Computed values

r2SCAN+rVV10 run on C₁₄H₁₁N₅ (space group P1̄) finished: elastic constant (C11) = 28.5 GPa, elastic constant (C12) = 10.8 GPa, elastic constant (C13) = 9.3 GPa, elastic constant (C22) = 15.6 GPa, elastic constant (C23) = 11.7 GPa, elastic constant (C33) = 28.8 GPa
HSE06 run on CuBS₂ (space group Pna2₁) finished: calculated least direct gap = 3.02 eV [expt.: CuBS2 (I-42d): optical gap = 3.61 eV (at an unstated temperature, by diffuse reflectance, on a powder)]
r2SCAN with HSE06 band edges run on BaSi₄O₉ (space group P321), lanthanum incorporated on the barium sublattice (LaBa) (remark: further charges may be stable) finished: unpaired electrons (charge +1) = 0.00, unpaired electrons (charge 0) = 1
r2SCANh run on alpha-WB finished: elastic constant C33 = 641 GPa, elastic constant C44 = 252 GPa, elastic constant C66 = 282 GPa